Simulation summary

Task: estimate the r2SCAN, quasi-harmonic to first order, at constant pressure, with the electrons' part, if any result for NaLaS2 in R-3m.
Answer: r2SCAN isobaric heat capacity at room temperature 96.8 J/(mol K)

In the lab, BaBr2 (Pnma) shows a heat capacity of 77 J/(mol K) (298 K) and a standard entropy of 146 J/(mol K) (298 K).
Task: estimate the DFT-PBEsol result for orthorhombic BaBr₂ in #62.
Answer: lowest zone-centre optic mode frequency (negative when imaginary) 27.76 cm⁻¹, average linear CTE at room temperature 27.72 10⁻⁶/K, Gruneisen gamma at room temperature 1.883, CP(T = 300 K) 77.10 J/(mol K) and entropy at 298.15 K 148.89 J/(mol K)

Q: What does PBEsol, quasi-harmonic to first order, at constant pressure give for Ti₂GeC MAX phase in #194?
A: The Cp at room temperature (PBEsol) is 81.2 J/(mol K).

Q: What does DFT-PBEsol give for TlBiTeSe in #12?
A: The average linear CTE at room temperature is 20.00 10⁻⁶/K, the Gruneisen gamma at room temperature is 1.734, the CP(T = 300 K) is 101.52 J/(mol K) and the entropy at 298.15 K is 211.88 J/(mol K).

Task: estimate the PET-OMAD-S (machine-learned potential) result for lead tin telluride (PbSnTe₂) in #166.
Answer: entropy at 298.15 K 211.60 J/(mol K)

Q: What does a learned potential, harmonic, on a structure that the potential relaxed and DFT didn't give for lithium gadolinium oxide (LiGdO₂) in #62?
A: The MLIP ratio of the top to the bottom of the first phonon gap (1 if gapless) is 1, the EZP (ML potential) is 60.7 meV per atom and the vibrational entropy at 298 K from a machine-learning potential is 82.0 J/(mol K).

Task: estimate the PET-OMAD-S (machine-learned potential) result for lithium copper gallium telluride (LiCuGa₂Te₄) in #82.
Answer: average linear CTE at room temperature 9.693 10⁻⁶/K, Gruneisen gamma at room temperature 0.843, CP(T = 300 K) 189.60 J/(mol K) and entropy at 298.15 K 314.88 J/(mol K)

Measurements on AuSb2 (Pa-3) at ambient pressure find a heat capacity of 79.5 J/(mol K) (298 K) and a standard entropy of 119.2 J/(mol K) (298 K).
Q: What does DFT-PBEsol give for AuSb2 in Pa-3 (at 4 GPa)?
A: The lowest zone-centre optic mode frequency (negative when imaginary) is 37.02 cm⁻¹, the average linear CTE at room temperature is 7.095 10⁻⁶/K, the Gruneisen gamma at room temperature is 1.338, the CP(T = 300 K) is 74.01 J/(mol K) and the entropy at 298.15 K is 129.90 J/(mol K).

Q: What does PBEsol, harmonic give for lithium nickel oxide (Li₂NiO₂) in #164?
A: The top-to-bottom frequency ratio of the lowest-lying gap in the PBEsol phonon spectrum (1 when there is no gap) is 1, the PBEsol zero-point energy is 72.2 meV per atom, the phonon entropy at 298 K calculated with the PBEsol functional is 76.5 J/(mol K) and the constant-volume heat capacity at 298 K (PBEsol, harmonic approximation) is 92.5 J/(mol K).

Q: What does a learned potential, harmonic, at constant volume, on a structure that the potential relaxed and DFT didn't give for BaReO3Cl3 in Pmn21?
A: The MLIP harmonic CV(298 K) is 166.4 J/(mol K).

Q: What does DFT-PBEsol give for intermetallic AgAl in #141?
A: The entropy at 298.15 K is 75.08 J/(mol K).

Task: estimate the DFT-PBEsol result for B2 LuMg in #221.
Answer: average linear CTE at room temperature 14.35 10⁻⁶/K, Gruneisen gamma at room temperature 1.246, CP(T = 300 K) 49.76 J/(mol K) and entropy at 298.15 K 80.52 J/(mol K)

Q: What does DFT-PBEsol give for yttrium scandium tantalum oxide (YScTa₂O₈) in #3?
A: The ε∞ (isotropic average) is 4.910, the average linear CTE at room temperature is 2.333 10⁻⁶/K, the Gruneisen gamma at room temperature is 0.320, the CP(T = 300 K) is 228.0 J/(mol K), the entropy at 298.15 K is 232.2 J/(mol K) and the zero-frequency electronic refractive index (directional average) is 2.216.

Task: estimate the PET-OMAD-S (machine-learned potential) result for Ba₂CuO₂Cl in #166.
Answer: lowest zone-centre optic mode frequency (negative when imaginary) 41.56 cm⁻¹, average linear CTE at room temperature 13.26 10⁻⁶/K, Gruneisen gamma at room temperature 1.143, CP(T = 300 K) 136.26 J/(mol K) and entropy at 298.15 K 209.58 J/(mol K)

Q: What does PET-OMAD, quasi-harmonic to first order, at constant pressure (on a structure that the potential relaxed and DFT didn't) give for Li₂Ti₂CO₂ in #166?
A: The molar heat capacity Cp at room temperature using a machine-learning force field is 126.0 J/(mol K).

Q: What does a learned potential, harmonic, on a structure that the potential relaxed and DFT didn't give for strontium calcium rhodium silicide (SrCaRh₂Si₄) in #38 (element: Rh)?
A: The MLIP ratio of the top to the bottom of the first phonon gap (1 if gapless) is 1, the EZP (ML potential) is 38.5 meV per atom, the vibrational entropy at 298 K from a machine-learning potential is 236.0 J/(mol K), the average vibrational frequency of Rh from a machine-learning potential is 145 cm⁻¹ and the one-dimensional root-mean-square displacement of rhodium at 298 K (MLIP) is 0.094 angstrom.

Task: estimate the PET-OMAD, harmonic (on a structure that the potential relaxed and DFT didn't) result for platinum mercury telluride (Pt₂HgTe) in #187 (element: Te).
Answer: MLIP ratio of the top to the bottom of the first phonon gap (1 if gapless) 1, EZP (ML potential) 18.9 meV per atom, vibrational entropy at 298 K from a machine-learning potential 182.8 J/(mol K), MLIP harmonic CV(298 K) 97.6 J/(mol K), average vibrational frequency of Te from a machine-learning potential 121 cm⁻¹ and one-dimensional root-mean-square displacement of tellurium at 298 K (MLIP) 0.085 angstrom

Experimentally, CaAl2O4 (P21/c) has a standard entropy of 114.2 J/(mol K) (298.15 K).
Q: What does a learned potential, harmonic, on a structure that the potential relaxed and DFT didn't give for CaAl2O4 in P21/c?
A: The EZP (ML potential) is 83.2 meV per atom and the vibrational entropy at 298 K from a machine-learning potential is 110.6 J/(mol K).

Experiment gives V3Si (Pm-3n) a linear thermal expansion coefficient of 7.92 10⁻⁶/K (cubic), a heat capacity of 91.4 J/(mol K) (298.15 K) and a standard entropy of 101.46 J/(mol K) (298 K).
Q: What does DFT-PBEsol give for cubic V₃Si?
A: The lowest zone-centre optic mode frequency (negative when imaginary) is 91.88 cm⁻¹, the average linear CTE at room temperature is 7.213 10⁻⁶/K, the Gruneisen gamma at room temperature is 1.487, the CP(T = 300 K) is 92.96 J/(mol K) and the entropy at 298.15 K is 97.12 J/(mol K).

Q: What does DFT-PBEsol give for cesium rubidium iodide (Cs₃RbI₄) in #221?
A: The average linear CTE at room temperature is 40.24 10⁻⁶/K, the Gruneisen gamma at room temperature is 1.623, the CP(T = 300 K) is 210.16 J/(mol K) and the entropy at 298.15 K is 500.48 J/(mol K).

Q: What does r2SCAN, harmonic give for yttrium titanium boride (YTiB₄) in #191?
A: The high-to-low edge ratio of the lowest-lying vibrational band gap at the r2SCAN level (1 if no gap opens) is 1.19, the r2SCAN zero-point vibrational energy is 89.5 meV per atom and the phonon entropy at 298 K calculated with r2SCAN is 72.0 J/(mol K).

Task: estimate the PET-OMAD-S (machine-learned potential) result for C15 LaIr₂.
Answer: lowest zone-centre optic mode frequency (negative when imaginary) 52.38 cm⁻¹, average linear CTE at room temperature 9.026 10⁻⁶/K, Gruneisen gamma at room temperature 2.178, CP(T = 300 K) 74.55 J/(mol K) and entropy at 298.15 K 136.02 J/(mol K)

Q: What does PET-OMAD-S (machine-learned potential) give for indium aluminum phosphide (InAlP₂) in #156?
A: The lowest zone-centre optic mode frequency (negative when imaginary) is 69.61 cm⁻¹, the average linear CTE at room temperature is 3.281 10⁻⁶/K, the CTE perpendicular to c at room temperature is 4.275 10⁻⁶/K, the CTE ∥ c at room temperature is 1.294 10⁻⁶/K, the Gruneisen gamma at room temperature is 0.455 and the CP(T = 300 K) is 87.20 J/(mol K).

Task: estimate the DFT-PBEsol result for strontium tungsten sulfide (SrWS₄) in #88.
Answer: lowest zone-centre optic mode frequency (negative when imaginary) 18.86 cm⁻¹, average linear CTE at room temperature 14.94 10⁻⁶/K, Gruneisen gamma at room temperature 1.139, CP(T = 300 K) 137.76 J/(mol K) and entropy at 298.15 K 216.84 J/(mol K)

Q: What does PBEsol, quasi-harmonic to first order, at constant pressure, with the electrons' part, if any give for intermetallic Dy₂Pt₄Ga₃ in #64?
A: The Cp at room temperature (PBEsol) is 225.0 J/(mol K).

Experiment gives CaCl2 (Pnnm) a heat capacity of 72.9 J/(mol K) (single crystal, 298 K).
Task: estimate the r2SCAN, harmonic result for orthorhombic CaCl2 in Pnnm.
Answer: high-to-low edge ratio of the lowest-lying vibrational band gap at the r2SCAN level (1 if no gap opens) 1, r²SCAN maximum phonon frequency ω_max 319 cm⁻¹, minimum optical phonon frequency at q = 0 (r2SCAN, imaginary given as negative) 44 cm⁻¹ and constant-volume heat capacity at 298 K (r2SCAN, harmonic approximation) 70.8 J/(mol K)

Task: estimate the PET-OMAD, harmonic (on a structure that the potential relaxed and DFT didn't) result for barium gold arsenide (Ba₂AuAs) in #225 (element: Ba).
Answer: MLIP ratio of the top to the bottom of the first phonon gap (1 if gapless) 1, EZP (ML potential) 13.5 meV per atom, vibrational entropy at 298 K from a machine-learning potential 214.8 J/(mol K), MLIP harmonic CV(298 K) 98.4 J/(mol K), average vibrational frequency of Ba from a machine-learning potential 73 cm⁻¹ and one-dimensional root-mean-square displacement of barium at 298 K (MLIP) 0.124 angstrom

Q: What does PBEsol, quasi-harmonic to first order, at constant pressure, with the electrons' part, if any give for titanium tantalum nitride (Ti₂TaN₃) in #71?
A: The Cp at room temperature (PBEsol) is 118.2 J/(mol K).

As measured, NiAl (Pm-3m) has a linear thermal expansion coefficient of 15.1 10⁻⁶/K (B2 (CsCl type)), a heat capacity of 45.9 J/(mol K) (300 K) and a standard entropy of 12.93 cal/(mol K) (CsCl type, 298 K).
Q: What does DFT-PBEsol give for CsCl-type NiAl?
A: The average linear CTE at room temperature is 11.80 10⁻⁶/K, the Gruneisen gamma at room temperature is 1.932, the CP(T = 300 K) is 45.90 J/(mol K) and the entropy at 298.15 K is 51.44 J/(mol K).

Q: What does PET-OMAD, anharmonic (SCPH), at 300 K (on a structure that the potential relaxed and DFT didn't) give for rubidium bismuth telluride (RbBiTe₂) in #166 (temperature: 300)?
A: The equilibrium volume at room temperature (SCPH, MLIP) is 38.64 Å³ per atom and the S_vib (300 K, SCPH, MLIP) is 209.6 J/(mol K).

In the lab, Si (Fd-3m) shows a linear thermal expansion coefficient of 2.6 10⁻⁶/K (diamond structure, 298 K), a Grüneisen parameter of 0.44 (diamond), a heat capacity of 19 J/(mol K) (diamond cubic, 298 K) and a standard entropy of 18.83 J/(mol K) (298.15 K).
Task: estimate the DFT-PBEsol result for diamond cubic Si in #227.
Answer: average linear CTE at room temperature 2.265 10⁻⁶/K, Gruneisen gamma at room temperature 0.386, CP(T = 300 K) 19.98 J/(mol K) and entropy at 298.15 K 19.66 J/(mol K)

Experimentally, LaP (Fm-3m) at ambient pressure has a heat capacity of 44.36 J/(mol K) (single crystal, 300 K, relaxation calorimetry).
Q: What does DFT-PBEsol give for rock-salt LaP in Fm-3m (at 6 GPa)?
A: The average linear CTE at room temperature is 6.198 10⁻⁶/K, the Gruneisen gamma at room temperature is 1.200, the CP(T = 300 K) is 47.04 J/(mol K) and the entropy at 298.15 K is 63.04 J/(mol K).